Simulation summary

Formula & Symmetry & System & Method & Remark & Result & lab value \\
\hline
Mg2CdHgTe4 & P3m1 & -2% biaxial strain in the (0001) plane & DFT-HSE06 & - & frequency of the lowest Γ-point optical mode (negative values denote imaginary frequencies) 22.73 cm⁻¹ & - \\
RhRuZrSc & F-43m & - & DFT (LDA) & - & frequency of the lowest Γ-point optical mode (negative values denote imaginary frequencies) 171.8 cm⁻¹ & - \\
TeSe₂ & C2/m & - & optB86b-vdW & doubtful: it relaxed to a cell whose proportions differ from the given one's by over 8% & frequency of the lowest Γ-point optical mode (negative values denote imaginary frequencies) -68.09 cm⁻¹ & - \\
Ir2AgZn3 & Cmmm & - & PET-OMAD-S (machine-learned potential) & - & frequency of the lowest Γ-point optical mode (negative values denote imaginary frequencies) 54.15 cm⁻¹ & - \\
laitakarite (Bi₄Se₂S) & - & at 1.5 GPa & rVV10 & - & frequency of the lowest Γ-point optical mode (negative values denote imaginary frequencies) 29.17 cm⁻¹ & - \\
Sn₂AlZn₃Y₃La₃ & Imm2 & - & MACE-MPA-0 (machine-learned potential) & - & frequency of the lowest Γ-point optical mode (negative values denote imaginary frequencies) 39.82 cm⁻¹ & - \\
CuScSe₂ & P-42₁m & lattice fixed to that of ScCuS₂ & r2SCAN+D3(BJ) & - & frequency of the lowest Γ-point optical mode (negative values denote imaginary frequencies) 68.04 cm⁻¹ & - \\
HgAg₂SiSe₄ & I-42m & [110], [001] shear strain component = +2.25% & PET-MAD-S 1.6 (machine-learned potential) & - & frequency of the lowest Γ-point optical mode (negative values denote imaginary frequencies) 16.81 cm⁻¹ & - \\
tetragonal γ-lithium metaaluminate & - & - & DFT-r2SCAN & - & frequency of the lowest Γ-point optical mode (negative values denote imaginary frequencies) 125.6 cm⁻¹; average lattice thermal conductivity at 300 K 18.98 W/m-K; lattice thermal conductivity perpendicular to the c axis at 300 K 17.38 W/m-K; c-axis lattice thermal conductivity at 300 K 22.18 W/m-K; directionally averaged lattice thermal conductivity at 300 K without isotope scattering 19.14 W/m-K & thermal conductivity 13.5 W/(m K) (300 K, experimental value quoted from Ortiz et al.) \\
Pb₄SSeTe₂ & R3m & at 3 GPa & SevenNet-l3i5 (machine-learned potential) & - & frequency of the lowest Γ-point optical mode (negative values denote imaginary frequencies) 35.14 cm⁻¹ & - \\
BiLaSr₂O₆ & R-3 & - & DFT-r2SCAN & - & frequency of the lowest Γ-point optical mode (negative values denote imaginary frequencies) 91.65 cm⁻¹ & - \\
Ru6ZnSi & P4/mmm & on the lattice of Fe6ZnSi & DFT-HSE06 & - & frequency of the lowest Γ-point optical mode (negative values denote imaginary frequencies) -68.12 cm⁻¹ & - \\
Al₂Mg₆N & Fm-3m & - & PET-OMAD-S (machine-learned potential) & - & frequency of the lowest Γ-point optical mode (negative values denote imaginary frequencies) 111.2 cm⁻¹ & - \\
FeTi₄ & I4/m & - & DFT-r2SCAN & - & frequency of the lowest Γ-point optical mode (negative values denote imaginary frequencies) 81.37 cm⁻¹ & - \\
In₃TlH₄S₄ & P1 & - & rVV10 & - & frequency of the lowest Γ-point optical mode (negative values denote imaginary frequencies) 34.44 cm⁻¹ & - \\
MoVTi₂N₂ & Imm2 & uniaxial [001] strain of -2% & DFT-PBEsol & - & frequency of the lowest Γ-point optical mode (negative values denote imaginary frequencies) 166.4 cm⁻¹ & - \\
Sr₃AsCl₃ & Pm-3m & - & DFT-PBEsol & - & frequency of the lowest Γ-point optical mode (negative values denote imaginary frequencies) 59.57 cm⁻¹; average ε∞ 4.544; n∞ (orientational average) 2.132; birefringence (ne − no) 0.000 & - \\
BiScSe₃ & P2₁/m & - & DFT-PBEsol & - & frequency of the lowest Γ-point optical mode (negative values denote imaginary frequencies) 34.26 cm⁻¹ & - \\
Ga₃Ir₃TiHf₂Mg₃ & Imm2 & under biaxial strain of +1.2% in the (001) plane & DFT-r2SCAN & - & frequency of the lowest Γ-point optical mode (negative values denote imaginary frequencies) 62.86 cm⁻¹; average ε∞ 18.18; n∞ (orientational average) 4.263 & - \\
NaAgAl2S4 & I-4 & -2% biaxial strain in the (001) plane & DFT-HSE06 & - & frequency of the lowest Γ-point optical mode (negative values denote imaginary frequencies) 60.24 cm⁻¹ & - \\
AlPd₂Zr₂Sb & I-42d & - & DFT-r2SCAN & - & frequency of the lowest Γ-point optical mode (negative values denote imaginary frequencies) 107.8 cm⁻¹ & - \\
Pt₃CaSr₂Si₆ & C2/m & - & DFT-HSE06 & - & frequency of the lowest Γ-point optical mode (negative values denote imaginary frequencies) 53.98 cm⁻¹ & - \\
BaAlAu2Ga & I-4m2 & - & DFT-PBEsol & - & frequency of the lowest Γ-point optical mode (negative values denote imaginary frequencies) 62.22 cm⁻¹; ρph(300 K) in the ab plane 24.51 uOhm cm; phonon-limited resistivity along the c axis at 300 K 55.94 uOhm cm; λe-ph 0.718; electron mean free path at 300 K 4.555 nm & - \\
copper(II) oxide & P4₂/mmc & uniaxial [100] strain of -1.6% & PET-MAD-S 1.6 (machine-learned potential) & - & frequency of the lowest Γ-point optical mode (negative values denote imaginary frequencies) 168.1 cm⁻¹ & - \\
InRuBa₂O₆ & Fm-3m & - & SevenNet-0 (machine-learned potential) & not the ground state & frequency of the lowest Γ-point optical mode (negative values denote imaginary frequencies) -44.42 cm⁻¹ & - \\
RbMgCl3 & Pm-3m & - & WC & - & frequency of the lowest Γ-point optical mode (negative values denote imaginary frequencies) 53.20 cm⁻¹ & - \\
PtCu3 & Pm-3m & +2.4% biaxial strain in the (001) plane, other dimensions held & DFT-PBEsol & - & frequency of the lowest Γ-point optical mode (negative values denote imaginary frequencies) 127.0 cm⁻¹ & - \\
white P & P-1 & - & rVV10 & - & frequency of the lowest Γ-point optical mode (negative values denote imaginary frequencies) 21.33 cm⁻¹ & - \\
Al₆PdCa & P4/mmm & under biaxial strain of -2.4% in the (001) plane & DFT-PBEsol & - & frequency of the lowest Γ-point optical mode (negative values denote imaginary frequencies) 102.5 cm⁻¹ & - \\
Ga₆ZnMg₅ & Immm & - & DFT-PBEsol & - & frequency of the lowest Γ-point optical mode (negative values denote imaginary frequencies) 45.92 cm⁻¹ & - \\
PbCdPAs & R3m & - & PET-OMAD-S (machine-learned potential) & metallic, and in good metals electrons carry most of the heat; the lattice part leaves out scattering by electrons, so may be too high & frequency of the lowest Γ-point optical mode (negative values denote imaginary frequencies) 33.83 cm⁻¹; average lattice thermal conductivity at 300 K 4.724 W/m-K; lattice thermal conductivity perpendicular to the c axis at 300 K 5.695 W/m-K; c-axis lattice thermal conductivity at 300 K 2.780 W/m-K; directionally averaged lattice thermal conductivity at 300 K without isotope scattering 4.776 W/m-K & - \\
ZnFe₂Au & P4/mmm & - & PET-OMat-S (machine-learned potential) & - & frequency of the lowest Γ-point optical mode (negative values denote imaginary frequencies) 106.7 cm⁻¹ & - \\